Within PBEsol+DMFT at 600 K with no U on the anions, paramagnetic, CoIBr (No. 156) (double counting: following, kelvin: 600) is found to have a paramagnetic DMFT band gap of 2.7 eV, a maximum persistent local magnetic moment along one axis in the paramagnetic state (DMFT) of 2.9 Bohr magnetons and a max. local √⟨m_z²⟩ (DMFT) of 2.88 Bohr magnetons.
Within PBEsol+DMFT at 600 K with a fixed double counting, paramagnetic, TaNi2Te3 (No. 11) is found to have a paramagnetic DMFT band gap of 0.0 eV, a correlation-induced mass enhancement calculated with DMFT of 1.3, a linear specific-heat coefficient γ (DMFT, per f.u.) of 6.7 mJ/(mol K²), a max. local √⟨m_z²⟩ (DMFT) of 0.99 Bohr magnetons and a maximum persistent local magnetic moment along one axis in the paramagnetic state (DMFT) of 0.1 Bohr magnetons.
Within PBEsol+DMFT at 600 K, paramagnetic, double perovskite Ca2FeOsO6 (double counting: following, kelvin: 600) is found to have a paramagnetic DMFT band gap of 0.0 eV, a maximum persistent local magnetic moment along one axis in the paramagnetic state (DMFT) of 4.3 Bohr magnetons and a max. local √⟨m_z²⟩ (DMFT) of 4.36 Bohr magnetons. Experiment gives Ca2FeOsO6 (P21/c) a band gap of 1.2 eV.
NiZr4S8 (No. 12) was studied in PBEsol+DMFT at 600 K with a fixed double counting, paramagnetic, where its paramagnetic DMFT band gap equals 0.0 eV, its max. local √⟨m_z²⟩ (DMFT) equals 1.00 Bohr magnetons and its maximum persistent local magnetic moment along one axis in the paramagnetic state (DMFT) equals 0.1 Bohr magnetons.
Within PBEsol+DMFT at 600 K, paramagnetic, O3-NaTiO2 (double counting: following, kelvin: 600) is found to have a paramagnetic DMFT band gap of 0.0 eV, a correlation-induced mass enhancement calculated with DMFT of 1.8, a linear specific-heat coefficient γ (DMFT, per f.u.) of 9.7 mJ/(mol K²), a maximum persistent local magnetic moment along one axis in the paramagnetic state (DMFT) of 0.4 Bohr magnetons and a max. local √⟨m_z²⟩ (DMFT) of 1.35 Bohr magnetons.
Co3FeSe8 (No. 148) (double counting: fixed, kelvin: 600) was studied in PBEsol+DMFT at 600 K with a fixed double counting, paramagnetic, where its paramagnetic DMFT band gap equals 0.0 eV, its correlation-induced mass enhancement calculated with DMFT equals 2.3, its linear specific-heat coefficient γ (DMFT, per f.u.) equals 66.5 mJ/(mol K²), its maximum persistent local magnetic moment along one axis in the paramagnetic state (DMFT) equals 0.7 Bohr magnetons and its max. local √⟨m_z²⟩ (DMFT) equals 1.61 Bohr magnetons.
Within PBEsol+DMFT at 600 K, paramagnetic, CuMnF4 (No. 7) (double counting: following, kelvin: 600) is found to have a paramagnetic DMFT band gap of 6.9 eV, a maximum persistent local magnetic moment along one axis in the paramagnetic state (DMFT) of 4.9 Bohr magnetons and a max. local √⟨m_z²⟩ (DMFT) of 4.92 Bohr magnetons.
1T-Li2MnO2 (double counting: following, kelvin: 600) was studied in PBEsol+DMFT at 600 K, paramagnetic, where its paramagnetic DMFT band gap equals 4.8 eV, its maximum persistent local magnetic moment along one axis in the paramagnetic state (DMFT) equals 4.9 Bohr magnetons and its max. local √⟨m_z²⟩ (DMFT) equals 4.87 Bohr magnetons.
Within PBEsol+DMFT at 600 K with a fixed double counting, paramagnetic, DyFeGe2 (No. 11) (remark: 4f levels left out; 4f moments left out) is found to have a paramagnetic DMFT band gap of 0.0 eV, a correlation-induced mass enhancement calculated with DMFT of 1.4, a linear specific-heat coefficient γ (DMFT, per f.u.) of 6.9 mJ/(mol K²), a DMFT local moment μ_loc (instantaneous) of 1.79 Bohr magnetons and a DMFT local moment m_loc on long timescales of 0.5 Bohr magnetons.
Ni3Pd4H2 (No. 119) (u: 7.0, double counting: fixed, kelvin: 600) was studied in PBEsol+DMFT at 600 K with U = 7 eV and a fixed double counting, paramagnetic, where its paramagnetic DMFT band gap equals 0.0 eV, its maximum persistent local magnetic moment along one axis in the paramagnetic state (DMFT) equals 0.7 Bohr magnetons and its max. local √⟨m_z²⟩ (DMFT) equals 1.07 Bohr magnetons.
Within PBEsol+DMFT at 600 K with a fixed double counting, paramagnetic, La2Co2GaSi (P4mm) (double counting: fixed, kelvin: 600) is found to have a paramagnetic DMFT band gap of 0.0 eV, a correlation-induced mass enhancement calculated with DMFT of 1.4, a linear specific-heat coefficient γ (DMFT, per f.u.) of 22.0 mJ/(mol K²), a maximum persistent local magnetic moment along one axis in the paramagnetic state (DMFT) of 0.4 Bohr magnetons and a max. local √⟨m_z²⟩ (DMFT) of 1.47 Bohr magnetons.
Within PBEsol+DMFT at 600 K with a fixed double counting, paramagnetic, Ti6AlGeH2 (Fm-3m) (double counting: fixed, kelvin: 600) is found to have a paramagnetic DMFT band gap of 0.0 eV, a correlation-induced mass enhancement calculated with DMFT of 1.3, a linear specific-heat coefficient γ (DMFT, per f.u.) of 43.2 mJ/(mol K²), a maximum persistent local magnetic moment along one axis in the paramagnetic state (DMFT) of 0.2 Bohr magnetons and a max. local √⟨m_z²⟩ (DMFT) of 1.64 Bohr magnetons.